First-principles data

When TiO [P-62m] is calculated with r2SCAN, the volume is 10.3 Å^3/atom. When TiO (Fm-3m) is measured, the volume is 9.89 Å³/atom (diffraction).

We ran HSE06 on monoclinic CrS [P2_1/c, monoclinic] and found that its calculated smallest direct band-gap energy Eg,dir is 2.14 eV and its ρ is 4.00 g/cm3. Experimentally, CrS (monoclinic, C2/c) has a density of 4.09 g/cm³ (theoretical density).

When triclinic C8H18BBr2NO2 [P-1, triclinic] is calculated with r²SCAN+rVV10, the second-order elastic constant C45 is 0.6 GPa, the second-order elastic constant C46 is 0.5 GPa and the second-order elastic constant C56 is 1.0 GPa.

We ran HSE06 on the (0 0 1) facet of monoclinic La2ScRhO6 [P2_1/c, monoclinic] (top layer half a plane of La2O2, then 2 O, from the bulk band edges) and found that its surface electron affinity (EA) is 0.35 eV.